1. Cs2ZnAt4 in P21/m: r2SCAN+rVV10 computed least direct gap 2.62 eV, computed band gap with spin-orbit coupling 1.93 eV, computed least direct gap with spin-orbit coupling 1.93 eV
2. InZnGeAs₃ in #8: r2SCAN+rVV10 shear modulus 36.4 GPa, Young's modulus 92.3 GPa, Poisson ratio 0.27, density 5.47 g/cm³, hydrostatic bulk modulus 66.7 GPa, universal anisotropy index 0.59
3. amorphous Al₂₀La₂₀O₆₀, Cᵢ, mean over sites: hybrid DFT (HSE06) (remark: this method failed its lab check; a learned potential made the glass; often metastable) transition level above valence band (+1/0) 3.66 eV, transition level below conduction band (+1/0) 1.61 eV
4. BiYSe₃ in #11: r2SCAN+rVV10 shear modulus 17.8 GPa, Young's modulus 45.5 GPa, Poisson ratio 0.28, density 5.94 g/cm³, hydrostatic bulk modulus 32.5 GPa, universal anisotropy index 0.91
5. GaPd₉Sc₂ in #123: MACE-MPA-0 (machine-learned potential) (remark: without LO-TO splitting) highest zone-center phonon frequency 210 cm⁻¹
6. C₁₃H₁₄AgClN₂O₄S₂ in #2: r2SCAN+rVV10 shifted to the HSE06 gap refractive index at 589 nm (at 38° from a) 1.64, refractive index at 589 nm (at 43° from c) 1.94, refractive index at 589 nm (at 25° from b) 2.01
7. BaSbO₄B in #62: DFT (r2SCAN) shear modulus 26.2 GPa, Young's modulus 67.5 GPa, Poisson ratio 0.29, density 5.13 g/cm³, hydrostatic bulk modulus 50.9 GPa, universal anisotropy index 2.4
8. CsBe₂BO₃F₂ in #155: DFT (r2SCAN) electronic permittivity 2.24, ionic permittivity 2.70, refractive index 1.50, birefringence 0.058, reflectance below the gap 0.039, electronic polarisability 8.55 Å³ per formula unit [observed: size of the birefringence 0.064 (at 400 nm)]
9. AcTeF in #194: DFT (r2SCAN) computed least direct gap 1.77 eV
10. spinel Ga₂MnO₄: r2SCAN+U bulk over shear modulus 2.66, longitudinal sound speed 7.00 km/s, transverse sound speed 3.50 km/s, mean sound speed 3.93 km/s, Debye temperature 529 K, minimum lattice thermal conductivity 1.6 W/(m K)
11. amorphous As22Ge15Te63: r2SCAN+rVV10 (remark: a learned potential made the glass) mean Born charge (As) 0.75 e, mean Born charge (Ge) 2.02 e, mean Born charge (Te) -0.73 e
12. KTlOsF6 in C2: DFT (r2SCAN) computed least direct gap 0.76 eV, computed band gap with spin-orbit coupling 0.66 eV
13. Sc2InTe4 in Cmcm: r2SCAN+rVV10 electrons per atom (filled shells, Sc 3d) 1.7, band centre from the Fermi level (filled shells, Sc 3d) -2.52 eV, electrons per atom (filled shells, In 5s) 1.5, band centre from the Fermi level (filled shells, In 5s) -4.24 eV, electrons per atom (filled shells, In 5p) 1.4, electrons per atom (filled shells, Te 5s) 1.7
14. Zn₂CdS₃ in #119, -1.5% biaxial strain in the (001) plane: DSH computed band gap 3.22 eV
15. ordered GeTe₀.₂₅Se₀.₇₅ in #160: hybrid DFT (HSE06) computed least direct gap 0.37 eV
16. C₄H₆FKN₂O₆S in #2, holes: r2SCAN + spin-orbit coupling (remark: The holes are so heavy that they may hop rather than move in bands, which the calculation assumes) highest power factor over relaxation time (300 K) 3.0 ×10¹⁰ W/(m K² s)